Calculations on Lu2TaAsO8 (space group Cm) with MACE-MPA-0 (machine-learned potential) yield a Debye temperature from elastic constants of 442.0 K. With GGA-PBEsol, we obtain for tetragonal GaYN2 (space group P-4m2) a Debye temperature from elastic constants of 340.7 K. Calculations on L10 PtZn (at 2.5 GPa) with GGA-PBEsol yield a Debye temperature from elastic constants of 310.6 K. With r²SCAN, we obtain for tetragonal RhAgCu2 (space group P4/mmm) a Debye temperature from elastic constants of 292.4 K. Calculations on trigonal In2AlAs3 (space group P3m1) with GGA-PBEsol yield a Debye temperature from elastic constants of 272.1 K. Calculations on LuS (space group Fm-3m) (on the lattice of LaS) with r²SCAN yield a Debye temperature from elastic constants of 104.3 K. Calculations on rhombohedral HgMgS2 (space group R3m) with DFT-LDA yield a Debye temperature from elastic constants of 211.3 K. Calculations on tetragonal PbTiO3 (-2% biaxial strain in the (001) plane) with GGA-PBEsol yield a Debye temperature from elastic constants of 324.8 K. Experimentally, unstrained PbTiO3 (P4mm) has a Debye temperature of 337 K (polycrystal, calorimetric, specific heat). With GGA-PBEsol, we obtain for tetragonal NbRuNiAl (space group P4mm) a Debye temperature from elastic constants of 389.6 K. With GGA-PBEsol, we obtain for wurtzite GaN (space group P6_3mc) a Debye temperature from elastic constants of 615.5 K. When it is measured, the Debye temperature is 592 K (calorimetric, T→0 limit from published cryogenic heat capacities). Calculations on GaBAs2 (space group P-4m2) with PET-OMAD-S (machine-learned potential) yield a Debye temperature from elastic constants of 413.3 K. With GGA-PBEsol, we obtain for tetragonal Zn2SeO (space group P-4m2) a Debye temperature from elastic constants of 301.6 K. Calculations on tetragonal B3N2P (space group I-4m2) with GGA-PBE yield a Debye temperature from elastic constants of 1441 K. With GGA-PBEsol, we obtain for tetragonal AlB3N4 (space group P-4m2) a Debye temperature from elastic constants of 1463 K. Calculations on cubic TaWMo2 (space group Fm-3m) with GGA-PBEsol yield a Debye temperature from elastic constants of 386.5 K. With GGA-PBEsol, we obtain for trigonal HgZnS2 (space group P3m1) a Debye temperature from elastic constants of 225.3 K. Calculations on hcp Hf with GGA-PBEsol yield a Debye temperature from elastic constants of 242.4 K. Experimentally, it has a Debye temperature of 252.15 K. Calculations on cubic VFe (space group Pm-3m) with GGA-PBEsol yield a Debye temperature from elastic constants of 420.9 K. Calculations on rhombohedral ScInAl2N4 (space group R3m) with GGA-PBEsol yield a Debye temperature from elastic constants of 765.9 K. With GGA-PBEsol, we obtain for rhombohedral ZrHfN2 (space group R-3m) a Debye temperature from elastic constants of 576.0 K. Calculations on hexagonal Mn3Fe3SbP2 (space group P-6) with MACE-MPA-0 (machine-learned potential) yield a Debye temperature from elastic constants of 369.3 K. Calculations on TiTaMo2 (space group P4mm) with GGA-PBEsol yield a Debye temperature from elastic constants of 357.2 K. With GGA-PBEsol, we obtain for trigonal ScYGaN3 (space group P3m1) a Debye temperature from elastic constants of 547.6 K. With r²SCAN, we obtain for NbSiC2 (space group P3m1) a Debye temperature from elastic constants of 634.5 K. With GGA-PBEsol, we obtain for tetragonal BAlN2 (space group P-4m2) a Debye temperature from elastic constants of 1193 K. Calculations on tetragonal MgZnTe2 (space group P-4m2) (-3% biaxial strain in the (001) plane) with GGA-PBEsol yield a Debye temperature from elastic constants of 191.3 K. Calculations on tetragonal TiWRuAg (space group P4mm) with GGA-PBEsol yield a Debye temperature from elastic constants of 326.0 K. Calculations on cubic Co (space group Fm-3m) with GGA-PBE yield a Debye temperature from elastic constants of 499.8 K. As measured, Co (Fm-3m) has a Debye temperature of 410 K (cubic). Calculations on hexagonal Mo2AsP (space group P-6m2) with r²SCAN yield a Debye temperature from elastic constants of 533.6 K. With r²SCAN, we obtain for Zr3HfN4 (space group Cmmm) a Debye temperature from elastic constants of 612.8 K. With GGA-PBEsol, we obtain for 2H-Si a Debye temperature from elastic constants of 616.9 K. Experimentally, Si (phase not stated) has a Debye temperature of 625 K (100 to 300 K, calorimetric, chosen to fit specific heat at 100-300 K). Calculations on monoclinic In2Si2O7 (space group C2/m) with GGA-PBEsol yield a Debye temperature from elastic constants of 518.7 K.